First-principles data

When Al2AsBP2 (P3m1, No. 156) ((10-10) biaxial strain, ε = -1%) is calculated with GGA-PBEsol, the volume is 18.0 Å³ per atom.
We ran r2SCAN+rVV10 on Ge4SeF6 (R3) and found that its volume is 17.4 Å³ per atom.
We ran r²SCAN on Se4Zr3 (Cmmm, No. 65) and found that its volume is 22.4 Å³ per atom.
When Ca2Rh5Si2Ti (P4/mbm, No. 127) is calculated with r²SCAN, the volume is 16.0 Å³ per atom.
When Pd5In (P-62m) is calculated with r2SCAN+rVV10, the volume is 15.4 Å³ per atom.
When Al2Fe4Y3 (P-1, No. 2) is calculated with r²SCAN, the volume is 17.9 Å³ per atom.
When ordered Ti3In0.5Ga0.5 (P-6m2, No. 187) is calculated with HISS, the volume is 16.9 Å³ per atom.
When O6PoPtSr (P312, No. 149) is calculated with r²SCAN, the volume is 15.0 Å³ per atom.
We ran r²SCAN on F8Na2Pu (I4/mmm, No. 139) and found that its volume is 14.3 Å³ per atom.
We ran r²SCAN on Co3Ir3Mo4 (P3m1, No. 156) and found that its volume is 14.0 Å³ per atom.
When CuMoNiTi3 (I4/mmm, No. 139) ((110) biaxial strain, ε = +2%) is calculated with EAM (force field) (remark: doubtful: it relaxed to a cell whose proportions differ from the given one's by over 8%), the volume is 15.5 Å³ per atom.
We ran GGA-PBEsol on AgO6Sb3 (P2/m, No. 10) and found that its volume is 14.9 Å³ per atom.
When Cs2RhBr5 (P4/mmm) is calculated with GGA-PBEsol, the volume is 36.0 Å³ per atom.
We ran r²SCAN on GaGe2Ni9 (I4/mmm, No. 139) (I4/mmm ordered phase, 67% dissimilar pairs) and found that its volume is 11.1 Å³ per atom.
When CoTa2 (I4/mcm, No. 140) is calculated with r2SCAN-L, the volume is 15.4 Å³ per atom. In the lab, it shows a volume of 15.49 Å³/atom (diffraction).
When C22H30CoN12O8 (P-1) is calculated with r2SCAN+rVV10, the volume is 8.9 Å³ per atom.
We ran PET-OMAD-S (machine-learned potential) on AuInMg2S4 (Amm2, No. 38) and found that its volume is 23.0 Å³ per atom.
We ran r²SCAN on HfMnNi6 (P4/mmm) and found that its volume is 12.0 Å³ per atom.
When Co2Mo4NbTi5 (I4/mmm, No. 139) is calculated with r2SCAN+rVV10, the volume is 15.0 Å³ per atom.
When Fr3ZnBr5 (I4/mcm) is calculated with r2SCAN+rVV10, the volume is 39.5 Å³ per atom.
We ran GGA-PBEsol on In2Ga2PAs3 (P3m1) and found that its volume is 24.7 Å³ per atom.
We ran GGA-PBEsol on Al3Cu2PtRu2 (Cmm2, No. 35) and found that its volume is 13.4 Å³ per atom.
We ran r²SCAN on MgZnGa (C2/m) and found that its volume is 17.5 Å³ per atom.
We ran GGA-PBEsol on IrRh (P-6m2, No. 187) and found that its volume is 13.8 Å³ per atom.